DFT results

According to r²SCAN+rVV10, NaOH·2H2O (Cm) has a formation energy of -1.21 eV atom⁻¹. According to DFT-PBEsol, Al2YScN4 (R3m) has a formation energy of -1.51 eV atom⁻¹. According to r²SCAN+rVV10, cadmium tin arsenide (R-3m) has an average volume per atom of 22.5 Å^3/atom. At the rev-vdW-DF2 level, L21 InCu2Ti shows a density of states within about 0.2 eV of the Fermi energy of 0.480 states/eV per atom and a mean magnitude of the group velocity on the Fermi surface of 4.449 10⁵ m/s. According to DFT-PBEsol, InAl2PAs2 (I-4m2) (+0.75% biaxial strain in the (001) plane) has a lattice constant a of 4.092 angstrom, a length of lattice vector c of 17.05 angstrom, a mass per unit volume of 4.066 g/cc, a mean distance to the closest neighbouring atom of 2.462 angstrom, a minimum first-shell distance around Al of 2.417 angstrom and a distance from aluminum to the furthest atom in its first coordination sphere of 2.460 angstrom. At the DFT-r2SCAN level, GdCo2Be2 (I4/mmm) shows a bulk modulus B of 103 GPa. At the r²SCAN+rVV10 level, PdTeBr (P2_1/m) shows a mass per unit volume of 7.12 g/cc, a decomposition energy (negative if stable) of 65 meV atom⁻¹, a cohesion energy of 3.18 eV atom⁻¹ and a Fermi-level density of states of 0.63 per eV per atom. At the r²SCAN+rVV10 level, copper ditelluride (C2/m) shows a mass per unit volume of 7.39 g/cc, a cohesion energy of 3.06 eV atom⁻¹ and a Fermi-level density of states of 0.445 per eV per atom. At the ADP (force field) level, fcc copper (biaxially strained by -0.75% in the (001) plane) shows an average volume per atom of 11.8 Å^3/atom. Experimentally, unstrained Cu (Fm-3m) has a volume of 11.58 Å³/atom (diffraction). According to DFT-r2SCAN, CoCuLu2O6 (P2_1/c) has an average volume per atom of 10.2 Å^3/atom. According to PBE+D3, a sheet of InSe (two layers, parallel, Se over Se) has an EA of 4.55 eV. According to DFT-r2SCAN, BiBa2SbO6 (Fm-3m) has an average volume per atom of 15.8 Å^3/atom. Measurements on BiBa2SbO6 (Fm-3m) find a volume of 15.79 Å³/atom (diffraction).